Simulation summary

[HSE06] K2CdVCl6 in #225: magnitude of the largest V magnetic moment within atomic spheres = 2.49 Bohr magnetons
[HSE06] PtRhSnO6 in #102: magnitude of the largest Rh magnetic moment within atomic spheres = 0.53 Bohr magnetons
[HSE06] SrCoO3 (strontium cobaltite) in #20: magnitude of the largest Co magnetic moment within atomic spheres = 0.97 Bohr magnetons [experiment: SrCoO3 (cubic perovskite, Pm-3m): ordered moment 2.1 μB (polycrystal, for Co, electrochemical synthesis)]
[HSE06] La5Rh2O12 in #12: magnitude of the largest Rh magnetic moment within atomic spheres = 0.76 Bohr magnetons, magnitude of the largest O magnetic moment within atomic spheres = 0.15 Bohr magnetons
[HSE06] Sc3Te4 in #12: magnitude of the largest Sc magnetic moment within atomic spheres = 0.34 Bohr magnetons
[HSE06] Sr2Fe2(PO4)3F2 in #2: magnitude of the largest Fe magnetic moment within atomic spheres = 4.01 Bohr magnetons, magnitude of the largest O magnetic moment within atomic spheres = 0.14 Bohr magnetons
[HSE06] MnIrO4 in #30: magnitude of the largest Mn magnetic moment within atomic spheres = 2.84 Bohr magnetons, magnitude of the largest Ir magnetic moment within atomic spheres = 0.51 Bohr magnetons, magnitude of the largest O magnetic moment within atomic spheres = 0.14 Bohr magnetons
[HSE06] cryolite-type sodium hexafluoromanganate(III): magnitude of the largest Mn magnetic moment within atomic spheres = 3.29 Bohr magnetons
[HSE06] SrWF6 in #2: magnitude of the largest W magnetic moment within atomic spheres = 0.92 Bohr magnetons
[HSE06] TlNiAsO4 in R-3: magnitude of the largest Ni magnetic moment within atomic spheres = 1.73 Bohr magnetons
[HSE06] Ba3VO5 in P4/ncc: magnitude of the largest V magnetic moment within atomic spheres = 0.72 Bohr magnetons
[HSE06] CuMg2V2O8 in #14: magnitude of the largest Cu magnetic moment within atomic spheres = 0.75 Bohr magnetons
[HSE06] CuCoAs2O7 in P1: magnitude of the largest Co magnetic moment within atomic spheres = 2.60 Bohr magnetons, magnitude of the largest Cu magnetic moment within atomic spheres = 0.78 Bohr magnetons
[HSE06] YTiF6 in #71: magnitude of the largest Ti magnetic moment within atomic spheres = 0.73 Bohr magnetons
[HSE06] Ba2Fe2O5 (dibarium ferrite) in #15: magnitude of the largest Fe magnetic moment within atomic spheres = 3.63 Bohr magnetons, magnitude of the largest O magnetic moment within atomic spheres = 0.26 Bohr magnetons [experiment: BaFeO2.5 (monoclinic vacancy-ordered perovskite, P21/c): ordered moment 3.8 μB (for Fe, 300 K, neutron powder diffraction)]
[HSE06] Zn2Mn(AsO4)2 in #2: magnitude of the largest Mn magnetic moment within atomic spheres = 4.15 Bohr magnetons
[HSE06] Ba2Ir3O9 in I23: magnitude of the largest Ir magnetic moment within atomic spheres = 0.72 Bohr magnetons, magnitude of the largest O magnetic moment within atomic spheres = 0.18 Bohr magnetons
[HSE06] Cs3Tl3CrBr8 in #12: magnitude of the largest Cr magnetic moment within atomic spheres = 3.61 Bohr magnetons
[HSE06] CuMn3(PO4)4 in #6: magnitude of the largest Mn magnetic moment within atomic spheres = 3.27 Bohr magnetons, magnitude of the largest Cu magnetic moment within atomic spheres = 0.90 Bohr magnetons
[HSE06] KTlCuBr4 in P21/m: magnitude of the largest Cu magnetic moment within atomic spheres = 0.54 Bohr magnetons, magnitude of the largest Br magnetic moment within atomic spheres = 0.11 Bohr magnetons
[HSE06] Cr2PaMoO8 in C2: magnitude of the largest Cr magnetic moment within atomic spheres = 2.43 Bohr magnetons, magnitude of the largest Mo magnetic moment within atomic spheres = 0.62 Bohr magnetons
[HSE06] Mn2GaCrO6 in #1: magnitude of the largest Mn magnetic moment within atomic spheres = 3.34 Bohr magnetons, magnitude of the largest Cr magnetic moment within atomic spheres = 2.43 Bohr magnetons
[HSE06] CoSnO3 (cobalt metastannate) in #148: magnitude of the largest Co magnetic moment within atomic spheres = 2.62 Bohr magnetons
[HSE06] Ag6NbF12 in #148: magnitude of the largest Ag magnetic moment within atomic spheres = 0.11 Bohr magnetons
[HSE06] SrCa7Mn8O21 in #1: magnitude of the largest Mn magnetic moment within atomic spheres = 3.29 Bohr magnetons, magnitude of the largest O magnetic moment within atomic spheres = 0.12 Bohr magnetons
[HSE06] Ba2LaCo2TaO8 in P2/m: magnitude of the largest Co magnetic moment within atomic spheres = 2.50 Bohr magnetons
[HSE06] CrVO3 in P1: magnitude of the largest Cr magnetic moment within atomic spheres = 2.45 Bohr magnetons, magnitude of the largest V magnetic moment within atomic spheres = 1.50 Bohr magnetons
[HSE06] BaZr2F11 in #72: magnitude of the largest F magnetic moment within atomic spheres = 0.17 Bohr magnetons
[HSE06] Rb3NaNi2Cl9 in #164: magnitude of the largest Ni magnetic moment within atomic spheres = 1.53 Bohr magnetons
[HSE06] layered double perovskite Cs4Bi2MnCl12: magnitude of the largest Mn magnetic moment within atomic spheres = 4.46 Bohr magnetons
[HSE06] CuFe5(PO4)6 in #146: magnitude of the largest Fe magnetic moment within atomic spheres = 4.16 Bohr magnetons, magnitude of the largest Cu magnetic moment within atomic spheres = 1.17 Bohr magnetons
[HSE06] Na2Sc2MoO6 in #12: magnitude of the largest Mo magnetic moment within atomic spheres = 1.10 Bohr magnetons